gamma′-trinickel aluminide; r²SCAN+rVV10; net magnetization 0.23 μB per atom; vs observed: net moment = 0.0563 μB/atom (at a low temperature)
YSc2N3 (P-3m1), holes; r²SCAN + spin-orbit coupling (remark: The undoped crystal's own electrons and holes change the coefficient by 10 μV/K or more up to 10¹⁹ per cm³ at 600 K and up to 10²⁰ at 900 K, and the second set's often at heavier doping and lower temperature too. Those values, of which some even have their sign reversed, hang on the gap, and on giving electrons and holes the same relaxation time. r2SCAN usually makes a gap too narrow. HSE06 gives these bands a gap of 0.90 eV); peak relaxation-time-normalized power factor at 300 K 9.6 ×10¹⁰ W/(m K² s); peak relaxation-time-normalized power factor at 600 K 29 ×10¹⁰ W/(m K² s); peak relaxation-time-normalized power factor at 900 K 54 ×10¹⁰ W/(m K² s)
monoclinic La2AuAs2O (C2/m), free holes; r²SCAN + spin-orbit coupling (remark: The undoped crystal's own electrons and holes change the coefficient by 10 μV/K or more up to 10¹⁹ per cm³ at 300 K, up to 10²⁰ at 600 K and up to 10²⁰ at 900 K, and the second set's often at heavier doping and lower temperature too. Those values, of which some even have their sign reversed, hang on the gap, and on giving electrons and holes the same relaxation time. r2SCAN usually makes a gap too narrow. HSE06 gives these bands a gap of 0.27 eV); peak relaxation-time-normalized power factor at 300 K 5.2 ×10¹⁰ W/(m K² s); peak relaxation-time-normalized power factor at 600 K 12 ×10¹⁰ W/(m K² s); peak relaxation-time-normalized power factor at 900 K 16 ×10¹⁰ W/(m K² s)
monoclinic Zr2ON2 (C2/m); r²SCAN+rVV10; density ρ 6.21 g/cm³; decomposition energy (negative if stable) 48 meV/atom; cohesive energy (E_coh) 7.28 eV per atom
monoclinic LiCeNp2Se4 (P2/m); r2SCAN; closest Li–Se contact distance 2.90 Å; closest Np–Se contact distance 2.94 Å; closest Ce–Se contact distance 2.98 Å
CaFeSi2 (P21/m); r2SCAN; bulk modulus B 87 GPa
tetragonal CrPd9Au2 (I4/mmm); r2SCAN; a 5.575 Å; c-axis length 23.70 Å; density ρ 12.66 g/cm³; ⟨dNN⟩ 2.759 Å
monoclinic NaTlLaCl5 (C2/c); r²SCAN+rVV10; Vzz(Na) 0.52 ×10²¹ V/m²; (Vxx − Vyy)/Vzz at the Na site 0.70; abs(CQ) for Na 1.32 MHz; max. NQR freq. (Na) 0.711 MHz; Vzz(Tl) -12.2 ×10²¹ V/m²; (Vxx − Vyy)/Vzz at the Tl site 0.49
Tl2CuCdScTe4 (C2/m); AMSET without the carriers' screening of phonons (r²SCAN's bands fitted to HSE06's, with spin-orbit coupling); POP share of the total hole scattering rate at 600 K (pure crystal) 98 %; p-type power factor anisotropy at 600 K (AMSET, best-axis peak over worst-axis value at the same doping) 28.0; maximum p-type power factor along the best axis at 600 K from AMSET 15.8 μW/(cm K²); AMSET electrical conductivity at 600 K for a hole concentration of 10¹⁹ cm⁻³ 11 S/cm; AMSET-calculated mobility at 600 K for a hole concentration of 10¹⁹ cm⁻³ 7 cm2/V·s
rhombohedral Ta4MoSSe9 (R3m), neutral antisite sulfur on the selenium sublattice (site 1 of 9), 45-atom cell, from the pure elements; PET-OMat-S (machine-learned potential) (remark: doubtful: it includes the strain energy of another functional's geometry); formation energy E_f -0.38 eV
orthorhombic K2BaCaSb2 (Pmc21); r²SCAN+rVV10; formation energy relative to the convex hull 0.0 meV/atom; cohesive energy (E_coh) 2.99 eV per atom; density ρ 3.59 g/cm³; formation enthalpy with spin-orbit coupling -1.012 eV per atom
orthorhombic inverse perovskite Ca3GeO (Pnma); r2SCAN; pressure coefficient of the highest-frequency mode 8.1 cm-1/GPa; mode Grüneisen parameter γ of the highest optical phonon 1.18; minimum mode Grüneisen parameter for frequencies at or above 50 cm-1 -0.1; K 63 GPa
CuAu I; r2SCAN; interband part of Im ε(ω) at a photon energy of 3 eV 7.1; interband part of Im ε(ω) at a photon energy of 5 eV 4.7
triclinic C20H24Br2N8O6S2 (P-1); r²SCAN+rVV10; ⟨V_Bader⟩(C) 10.3 Å³; ⟨V_Bader⟩(H) 4.4 Å³; ⟨V_Bader⟩(O) 17.3 Å³; ⟨V_Bader⟩(N) 16.2 Å³; ⟨V_Bader⟩(S) 5.1 Å³; ⟨V_Bader⟩(Br) 36.4 Å³
melt-quenched amorphous Ge10.3Si8.4Ti7.1Ta6.5O67.7; r2SCAN (remark: a learned potential made the glass); static dielectric constant ε0 9.256
Ba5V5O14 (P-3m1); r2SCAN; maximum magnetic moment on an individual atom 1.66 μB; Js 0.03 T; E(lowest non-FM order) − E(FM) -4 meV per magnetic atom